First-principles data

- TaNbCN in P$\bar{6}$m2: PBEsol bulk resistivity at room temperature 25.9 uOhm cm
- ZrCoGe$_2$ (zirconium cobalt germanide) in P4/nmm: r2SCAN bulk resistivity at room temperature 20.5 uOhm cm
- Fe$_4$Al$_3$ intermetallic in I4/mmm: PBEsol bulk resistivity at room temperature 53.0 uOhm cm
- NbNiB (niobium nickel boride) in Cmcm: r2SCAN bulk resistivity at room temperature 28.0 uOhm cm
- Ta$_3$Be$_2$GaC (tantalum beryllium gallium carbide) in Fd$\bar{3}$m: r2SCAN bulk resistivity at room temperature 137.2 uOhm cm
- SrMoIr intermetallic in P4/nmm: PBEsol bulk resistivity at room temperature 29.7 uOhm cm
- Hf$_2$In$_2$N (hafnium indium nitride) in R$\bar{3}$m: PBEsol bulk resistivity at room temperature 20.7 uOhm cm
- MgZn$_6$In intermetallic in P$\bar{6}$m2, lattice parameters set to MgCu$_6$In values: PBEsol bulk resistivity at room temperature 7.5 uOhm cm
- Sc4Bi3Te in Cmmm: PBEsol with spin–orbit coupling bulk resistivity at room temperature 26.0 uOhm cm
- MgSc5O8 in F-43m: r2SCAN bulk resistivity at room temperature 51.6 uOhm cm
- BaCu$_2$Al$_3$ intermetallic in Cmcm: r2SCAN bulk resistivity at room temperature 21.1 uOhm cm
- TaVGe$_2$Si$_2$ in Amm2: r2SCAN bulk resistivity at room temperature 12.4 uOhm cm
- Sc$_2$BC$_2$ in I4/mmm: r2SCAN bulk resistivity at room temperature 20.0 uOhm cm
- Tb4ZrAl15 in R-3m: r2SCAN bulk resistivity at room temperature 22.1 uOhm cm
- SrCa$_2$Au$_3$ intermetallic in P4/mmm, lattice parameters set to SrCa$_2$Zn$_3$ values: r2SCAN bulk resistivity at room temperature 17.4 uOhm cm
- CuAuTe$_2$ (copper gold telluride) in P3m1: r2SCAN bulk resistivity at room temperature 39.9 uOhm cm
- delafossite platinum cobaltate: r2SCAN bulk resistivity at room temperature 3.8 uOhm cm [experimental value: resistivity 1.82 μΩ cm (in the basal plane, 295 K, ion-beam-patterned bars)]
- Ca$_2$Ir$_2$Cu intermetallic in Immm: PBEsol with spin–orbit coupling bulk resistivity at room temperature 14.0 uOhm cm
- W4V2CN5 in P3m1, on the lattice of Nb4V2CN5: r2SCAN bulk resistivity at room temperature 36.2 uOhm cm
- TaVMo$_2$ intermetallic in Cmmm: r2SCAN bulk resistivity at room temperature 8.7 uOhm cm
- Rh$_3$Pt intermetallic in Pm$\bar{3}$m: PBEsol bulk resistivity at room temperature 5.3 uOhm cm
- TiBC in P6$_3$/mmc: r2SCAN bulk resistivity at room temperature 25.6 uOhm cm
- Ca$_2$NiGa intermetallic in R3m: r2SCAN bulk resistivity at room temperature 25.0 uOhm cm
- LaPd2Ge2 in I4/mmm: r2SCAN bulk resistivity at room temperature 29.0 uOhm cm
- Y3IrNi2Al3 in P-62m, on the lattice of Y3IrPd2Al3: r2SCAN bulk resistivity at room temperature 61.7 uOhm cm
- Ru2CuAl9 in P-3m1: r2SCAN bulk resistivity at room temperature 22.2 uOhm cm
- Sc$_2$AsTe in P6$_3$/mmc: r2SCAN bulk resistivity at room temperature 26.0 uOhm cm
- LaPdGeN in P4/nmm: r2SCAN bulk resistivity at room temperature 43.5 uOhm cm
- YZn2Al2 in I4/mmm: r2SCAN bulk resistivity at room temperature 12.1 uOhm cm
- Ga$_3$NPAs in P3m1: PBEsol (remark: doubtful) bulk resistivity at room temperature 87.7 uOhm cm
- Sc$_4$Sb$_3$Se in Cmmm: PBEsol with spin–orbit coupling bulk resistivity at room temperature 22.0 uOhm cm
- ScZn$_{12}$ intermetallic in I4/mmm: r2SCAN bulk resistivity at room temperature 11.0 uOhm cm